First-principles data

Ag<sub>2</sub>HgSiTeSe<sub>3</sub> (Cm) was studied in r2SCAN+rVV10, where its G-modulus equals 12.6 GPa, its elastic modulus (E) equals 34.2 GPa, its Poisson's ratio equals 0.35, its D<sub>calc</sub> equals 6.36 g cm⁻³, its incompressibility K equals 37.2 GPa and its universal anisotropy index (5G_V/G<sub>R</sub> + K<sub>V</sub>/K<sub>R</sub> − 6) equals 0.87. ScNb<sub>2</sub>Al<sub>4</sub> (I4/mmm) was studied in r2SCAN, where its G-modulus equals 83.8 GPa, its elastic modulus (E) equals 205 GPa, its Poisson's ratio equals 0.22, its D<sub>calc</sub> equals 4.51 g cm⁻³, its incompressibility K equals 124 GPa and its universal anisotropy index (5G_V/G<sub>R</sub> + K<sub>V</sub>/K<sub>R</sub> − 6) equals 0.29. Magnéli phase V<sub>5</sub>O<sub>9</sub> was studied in r2SCAN+U+rVV10, where its G-modulus equals 90 GPa and its elastic modulus (E) equals 235 GPa. Lu<sub>3</sub>Mn<sub>3</sub>Ga<sub>2</sub>Si (P-62m) was studied in r2SCAN, where its G-modulus equals 62.3 GPa, its elastic modulus (E) equals 149 GPa, its Poisson's ratio equals 0.20, its D<sub>calc</sub> equals 8.44 g cm⁻³, its incompressibility K equals 82.2 GPa and its universal anisotropy index (5G_V/G<sub>R</sub> + K<sub>V</sub>/K<sub>R</sub> − 6) equals 0.47. Hf<sub>5</sub>Zn<sub>3</sub> (P4/mmm) was studied in r2SCAN, where its G-modulus equals 58.8 GPa, its elastic modulus (E) equals 152 GPa, its Poisson's ratio equals 0.29, its D<sub>calc</sub> equals 11.9 g cm⁻³, its incompressibility K equals 120 GPa and its universal anisotropy index (5G_V/G<sub>R</sub> + K<sub>V</sub>/K<sub>R</sub> − 6) equals 1.7. In experiments on MoB2 (R-3m), the density is 7.12 g/cm³ (rhomb) and the bulk modulus is 299 GPa (powder, synchrotron XRD in a diamond anvil cell). In experiments on MoB2 (phase not stated), the Young's modulus is 569 GPa. Within r2SCAN, β-MoB<sub>2</sub> is found to have a G-modulus of 237 GPa, an elastic modulus (E) of 567 GPa, a Poisson's ratio of 0.20, a D<sub>calc</sub> of 7.14 g cm⁻³, an incompressibility K of 310 GPa and a universal anisotropy index (5G_V/G<sub>R</sub> + K<sub>V</sub>/K<sub>R</sub> − 6) of 0.05. Sr<sub>2</sub>Cu<sub>2</sub>TeSF<sub>2</sub> (P4mm) was studied in r2SCAN, where its G-modulus equals 27.8 GPa, its elastic modulus (E) equals 72.9 GPa, its Poisson's ratio equals 0.31, its D<sub>calc</sub> equals 5.54 g cm⁻³, its incompressibility K equals 64.3 GPa and its universal anisotropy index (5G_V/G<sub>R</sub> + K<sub>V</sub>/K<sub>R</sub> − 6) equals 0.59. Ti2Co3CuIn2 (Pn-3m) was studied in r2SCAN, where its G-modulus equals 75 GPa and its elastic modulus (E) equals 192 GPa.